Computed values

When coesite (SiO2) (space group C2/c) (+1.6% biaxial strain in the (010) plane) is calculated with N12, the calculated direct gap E<sub>g</sub>,dir is 6.057 eV. When unstrained SiO2 (P42/mnm) is measured, the optical gap is 8.75 eV (single crystal, 290 K, optical absorption threshold). When PdC (space group R-3m) is calculated with r²SCAN+rVV10, the ρ<sub>calc</sub> is 9.44 g/cc, the energy relative to competing phases is 332 meV per atom, the E<sub>coh</sub> is 5.75 eV/atom and the DOS at E<sub>F</sub> is 0.48 per eV per atom. We ran r²SCAN+rVV10 on tetragonal NbPd<sub>3</sub>(001) on top of cubic Au(100) and found that its separation work is 3.72 J/m2, its closest atomic contact across the interface is 2.67 Å and its CPD is -0.361 eV. We ran GAM on the neutral hydrogen interstitial in Zn<sub>2</sub>PdZr<sub>2</sub> (space group P4/mbm) (30-atom simulation cell) and found that its average DOS within approximately ±0.4 eV of the Fermi level is 0.818 states/eV per atom. We ran r2SCAN on a PdBaSi<sub>3</sub>(100) slab (space group I4mm) (PdBaSi3-terminated, with PdBaSi3 beneath) and found that its tensile surface stress τ averaged over in-plane directions is 1.5 N/m. We ran MACE-MPA-0 (machine-learned potential) on PdRu<sub>2</sub>Hf<sub>3</sub> (space group P4/mmm) and found that its heat of formation is -0.74 eV/atom. We ran r2SCAN on La2Pt3Zn (space group Fmmm) and found that its electric field gradient V<sub>zz</sub> at Zn is 10.7 ×10²¹ V/m², its η<sub>Q</sub>(Zn) is 0.31, its size of the Zn NMR quadrupolar coupling C<sub>Q</sub> is 31.7 MHz and its frequency of the uppermost Zn NQR line is 9.33 MHz. When VMnNaCl<sub>6</sub> (space group P-31c) is calculated with r²SCAN+SOC, the m<sub>orb</sub>(V) for M ∥ c is -0.020 μB and the V orbital moment for magnetization along [1 −1 0] is -0.037 μB. When ordered Hf<sub>0.5</sub>Ti<sub>0.5</sub>S<sub>3</sub> (space group Pm) is calculated with r2SCAN, the n<sub>z</sub> is 2.415, the n<sub>a</sub> is 2.915 and the n (E ∥ b) is 3.177. When BiCaF<sub>5</sub> (space group P2<sub>1</sub>/c) is calculated with r2SCAN, the energy above the convex hull is 38 meV per atom, the E<sub>coh</sub> is 4.52 eV/atom, the ρ<sub>calc</sub> is 5.52 g/cc and the DFT+SOC formation energy is -3.190 eV/atom. When an oxygen monovacancy in Zn<sub>4</sub>O<sub>9</sub>As<sub>2</sub> (space group P2<sub>1</sub>/c) (crystallographic site 4e, x/a = 0.49, y/b = 0.17, z/c = 0.01) is calculated with DD-RSH-CAM (remark: further charges may be stable), the (2+/0) charge transition level above the VBM is 4.31 eV and the (2+/0) charge transition level below the CBM is 1.41 eV. When Al<sub>2</sub>GaTi (space group I4/mmm) is calculated with r2SCAN, the energy width of the hyperbolic regime is 0.00 eV, the chroma in the L*a*b* color space is 4, the CIE 1976 lightness (L*) is 79, the a* is -4, the CIE b* is 1 and the minimum ħω_p over polarizations is 4.21 eV. When OsK<sub>5</sub>O<sub>6</sub> (space group C2/m) is calculated with r2SCAN, the Néel temperature is 34 K, the mean-field estimate of the ordering temperature is 48 K, the θ<sub>CW</sub> is 8.0 K, the magnon energy bandwidth is 39 meV, the spin-wave velocity v<sub>sw</sub> (maximum) is 12 km/s and the lowest magnon velocity is 4.5 km/s. We ran r2SCAN on a-SiO<sub>2</sub>/largely crystalline HfO<sub>2</sub> with a layer of (Th,Ge)O<sub>x</sub>, Th:Ge = 75:25 (remark: a learned potential made the glass) and found that its ΔV<sub>th</sub> is -0.305 V, its additional thickness is 3.095 Å and its energy difference ΔE per cation relative to the parent oxide crystal is 0.532 eV. We ran r2SCAN on MgPdCm2O6 (space group P21/c) and found that its hole eff. mass (9° from bc-plane normal) is 7.6 m_e, its effective mass of holes at 9° to the c-axis is 11 m_e and its hole effective mass along [010] is 22 m_e. We ran r²SCAN+rVV10 on C<sub>13</sub>H<sub>16</sub>N<sub>4</sub>O<sub>4</sub>S (space group P-1) and found that its conduction-band effective mass is 26.00 m_e. We ran r²SCAN+D4 on KAl<sub>3</sub>S<sub>2</sub>O<sub>14</sub>H<sub>6</sub> (space group R-3m) and found that its B<sub>0</sub> is 69 GPa. We ran HSE06+SOC on n-type carriers in magnesium orthovanadate (space group Cmce) (remark: The electrons are so heavy that they may hop rather than move in bands, which the calculation assumes) and found that its Seebeck coefficient (1e+18 cm⁻³ doping, 900 K) is -863 μV K⁻¹, its Seebeck coefficient (1e+19 cm⁻³ doping, 900 K) is -665 μV K⁻¹, its Seebeck coefficient (1e+20 cm⁻³ doping, 900 K) is -466 μV K⁻¹ and its Seebeck coefficient (1e+21 cm⁻³ doping, 900 K) is -269 μV K⁻¹. When C<sub>13</sub>H<sub>12</sub>HgN<sub>8</sub> (space group P-1) is calculated with r²SCAN+rVV10, the volume per atom is 10.1 Å³/atom. When the H-terminated diamond(111)–HfNi<sub>2</sub>Ga interface is calculated with r²SCAN with HSE06 band edges (remark: this method failed its lab check), the Schottky barrier height for electrons is 4.83 eV and the Schottky barrier height for holes is 0.47 eV. We ran r2SCAN on Co<sub>2</sub>YSb<sub>2</sub> (space group P4/nmm) and found that its magnetic moment per atom is 0.16 μ_B/atom. We ran r2SCAN on Ta<sub>2</sub>ThO<sub>7</sub> (space group C2/m) and found that its ρ<sub>calc</sub> is 9.37 g/cc, its energy relative to competing phases is -18 meV per atom and its E<sub>coh</sub> is 7.61 eV/atom. When C<sub>10</sub>H<sub>17</sub>Cl<sub>3</sub>CuN<sub>4</sub>O (space group P-1) is calculated with r²SCAN+rVV10, the calculated minimum direct band gap is 1.48 eV. We ran r2SCAN on CuPd (space group R-3m) and found that its volume-specific absorption cross-section σ<sub>abs</sub>/V of a small sphere in H₂O (400–700 nm) is 19 μm²/μm³ and its volume-specific absorption cross-section σ<sub>abs</sub>/V of a small sphere in H₂O (700–1350 nm) is 4.3 μm²/μm³. We ran r2SCAN on AlZnPdHf (space group F-43m) and found that its density of states at the Fermi level is 0.31 per eV per atom. We ran r²SCAN+rVV10 on monoclinic Nb<sub>2</sub>Se<sub>3</sub>(10-1) on top of HfO<sub>2</sub>(010) [Pbca], lattice match 2 (remark: this method failed a lab check: work of separation) and found that its separation work is 0.427 J/m2. When GaZn<sub>2</sub>Sc (space group P4/mmm) is calculated with r2SCAN, the electron occupation of the 4p subshell per gallium atom is 3.0 and the band center ε_4p − E<sub>F</sub> of occupied Ga states is -2.73 eV. We ran r²SCAN+rVV10 on Y7CoI12 (space group R-3) and found that its calculated direct band gap with SOC is 0.35 eV. When a self-trapped hole in TiGeO4 (space group Cmmm) is calculated with r2SCAN, the stabilisation energy of the self-trapped state is 0.07 eV, the level energy relative to the VBM (E − E<sub>VBM</sub>) is 0.84 eV and the lattice distortion energy is 0.77 eV. We ran r²SCAN+rVV10 on monolayer PbI2 on VSe2 and found that its work of adhesion W<sub>adh</sub> for rigid separation is 0.204 J/m2, its interlayer distance is 3.58 Å, its contact work function is 5.24 eV and its vacuum level shift on adding the 2D layer is -0.116 eV. We ran r²SCAN+SOC on AgCsCl<sub>2</sub> (space group P4/nmm) and found that its hole-band spin splitting is 0.00 meV, its valence-band linear Rashba/Dresselhaus spin-splitting coefficient is 0.00 eV Å, its spin-splitting energy ΔE (CB) is 0.00 meV and its conduction-band spin-splitting coefficient α is 0.00 eV Å. We ran r²SCAN+rVV10 on amorphous Zn62Al38 oxide (remark: a learned potential made the glass) and found that its density d is 4.41 g/cc.